DFT results

[r2SCAN+rVV10] Mg2MnSe3 (Imm2): C_V at 50 K = 46.2 J/(mol K), C_V at 100 K = 89.4 J/(mol K), C_V at 200 K = 127.2 J/(mol K), C_V at 298 K = 138.6 J/(mol K), C_V at 600 K = 147.0 J/(mol K), C_V at 1000 K = 148.8 J/(mol K)
[r2SCAN meta-GGA] TiCrCo (Amm2): convex hull distance ΔE_hull = 225 meV per atom, cohesive energy per atom = 4.35 eV atom⁻¹, N(E_F) = 0.88 per eV per atom, γ_bare = 6.24 mJ/(mol K²), density ρ = 6.83 g/cm3
[PBEsol+DMFT] LaCuO3 (R-3c), +2.4% uniaxial strain along [11-20]: electronic specific-heat coefficient γ = 3.610 mJ/(mol K²)
[r2SCAN+rVV10] Li2PdCl5 (Cmcm): convex hull distance ΔE_hull = 37 meV per atom, cohesive energy per atom = 3.15 eV atom⁻¹, N(E_F) = 0.07 per eV per atom, γ_bare = 1.36 mJ/(mol K²), density ρ = 2.88 g/cm3
[r2SCAN meta-GGA] NbNi3Pd2 (Cmmm): convex hull distance ΔE_hull = 111 meV per atom, cohesive energy per atom = 4.95 eV atom⁻¹, N(E_F) = 0.60 per eV per atom, γ_bare = 8.40 mJ/(mol K²), density ρ = 10.22 g/cm3
[r2SCAN+rVV10] SrCuBiAs (P4/nmm): convex hull distance ΔE_hull = 94 meV per atom, cohesive energy per atom = 3.54 eV atom⁻¹, N(E_F) = 0.50 per eV per atom, γ_bare = 4.68 mJ/(mol K²), density ρ = 7.26 g/cm3, E_form (SOC) = -0.623 eV atom⁻¹
[r2SCAN meta-GGA] Sm3Cu2CmO8 (P4mm): convex hull distance ΔE_hull = 0.0 meV per atom, N(E_F) = 0.14 per eV per atom, γ_bare = 0.38 ×10⁻⁴ k_B/K per atom, density ρ = 8.61 g/cm3, M_tot (excl. 4f) = 0.00 μB per formula unit
[r2SCAN+U] CaCu3Mn2Ru2O12 (C2/m): convex hull distance ΔE_hull = 12 meV per atom, N(E_F) = 0.09 per eV per atom, γ_bare = 4.2 mJ/(mol K²), density ρ = 6.06 g/cm3
[PBEsol+DMFT] ordered ScZr0.5Ti0.5Co2 (P4/mmm), (100) in-plane biaxial strain of +3.6%: electronic specific-heat coefficient γ = 18.988 mJ/(mol K²)
[r2SCAN meta-GGA] Y6RhAg5 (Cmmm): convex hull distance ΔE_hull = 4 meV per atom, cohesive energy per atom = 4.12 eV atom⁻¹, N(E_F) = 0.63 per eV per atom, γ_bare = 17.9 mJ/(mol K²), density ρ = 7.03 g/cm3
[r2SCAN meta-GGA] Mg5Ni (C2/m): convex hull distance ΔE_hull = 40 meV per atom, cohesive energy per atom = 2.22 eV atom⁻¹, N(E_F) = 0.32 per eV per atom, γ_bare = 4.56 mJ/(mol K²), density ρ = 2.59 g/cm3
[PET-OMAD-S (machine-learned potential)] IrRh (P-6m2): softest optical mode frequency at q = 0 (negative if unstable) = 149.1 cm^-1, average linear CTE at 300 K = 8.089 ppm/K, in-plane (⊥ c) coefficient of linear thermal expansion at 300 K = 6.729 ppm/K, c-axis coefficient of thermal expansion (CTE) at 300 K = 10.81 ppm/K, heat-capacity-weighted average of the mode Grüneisen parameters at 300 K = 2.817, C_p(300 K) = 48.30 J/(mol K)
[r2SCAN meta-GGA] Y3AgGa2 (P-3m1): convex hull distance ΔE_hull = 58 meV per atom, cohesive energy per atom = 4.04 eV atom⁻¹, N(E_F) = 0.54 per eV per atom, γ_bare = 7.68 mJ/(mol K²), density ρ = 6.12 g/cm3
[r2SCAN, harmonic] Tb4PdGa12 (Im-3m): upper-to-lower edge frequency ratio of the lowest phonon band gap (r2SCAN, 1 if no gap) = 1, zero-point energy (r2SCAN) = 24.7 meV per atom, harmonic vibrational entropy at 298 K from r2SCAN = 648 J/(mol K)
[a learned potential, harmonic, at constant volume, on a structure that the potential relaxed and DFT didn't] Au (Fm-3m): harmonic phonon heat capacity at 298 K calculated with a machine-learned potential = 24.4 J/(mol K); vs expt.: heat capacity = 25.4 J/(mol K) (298.15 K, evaluated compilation)
[r2SCAN meta-GGA] Y2W4Zn3C3 (C2/c): convex hull distance ΔE_hull = 58 meV per atom, cohesive energy per atom = 5.87 eV atom⁻¹, N(E_F) = 0.46 per eV per atom, γ_bare = 13.0 mJ/(mol K²), density ρ = 10.83 g/cm3, E_form (SOC) = -0.242 eV atom⁻¹
[r2SCAN meta-GGA] Ag7Se (Fm-3m): convex hull distance ΔE_hull = 97 meV per atom, cohesive energy per atom = 2.78 eV atom⁻¹, N(E_F) = 0.22 per eV per atom, γ_bare = 4.24 mJ/(mol K²), density ρ = 9.70 g/cm3
[r2SCAN meta-GGA] Hf4RhCu (P4/mmm): convex hull distance ΔE_hull = 4 meV per atom, cohesive energy per atom = 6.19 eV atom⁻¹, N(E_F) = 0.55 per eV per atom, γ_bare = 7.80 mJ/(mol K²), density ρ = 13.07 g/cm3, E_form (SOC) = -0.398 eV atom⁻¹
[r2SCAN meta-GGA] Nb2Cr3Al (R-3m): convex hull distance ΔE_hull = 142 meV per atom, cohesive energy per atom = 4.52 eV atom⁻¹, N(E_F) = 0.54 per eV per atom, γ_bare = 7.56 mJ/(mol K²), density ρ = 7.23 g/cm3
[PBEsol+DMFT] Pd6In3Hf2Ga (Cmmm): electronic specific-heat coefficient γ = 9.22 mJ/(mol K²)
[r2SCAN meta-GGA] Li2BeSiO4 (C2221): vibrational contribution to the entropy at 50 K = 1.6 J/(mol K), vibrational contribution to the entropy at 100 K = 12.8 J/(mol K), vibrational contribution to the entropy at 200 K = 50.4 J/(mol K), vibrational contribution to the entropy at 298 K = 91.2 J/(mol K), vibrational contribution to the entropy at 600 K = 196.0 J/(mol K), vibrational contribution to the entropy at 1000 K = 288.8 J/(mol K)
[r2SCAN meta-GGA] Mn5P4 (I4/m): convex hull distance ΔE_hull = 52 meV per atom, cohesive energy per atom = 3.80 eV atom⁻¹, N(E_F) = 0.57 per eV per atom, γ_bare = 12.15 mJ/(mol K²), density ρ = 4.84 g/cm3
[r2SCAN meta-GGA] Ba2RhIrGa6 (C2/m): convex hull distance ΔE_hull = 15 meV per atom, cohesive energy per atom = 3.97 eV atom⁻¹, N(E_F) = 0.28 per eV per atom, γ_bare = 6.6 mJ/(mol K²), density ρ = 7.41 g/cm3, E_form (SOC) = -0.602 eV atom⁻¹
[PBEsol+DMFT] ScNi4Ga (F-43m): electronic specific-heat coefficient γ = 13.524 mJ/(mol K²)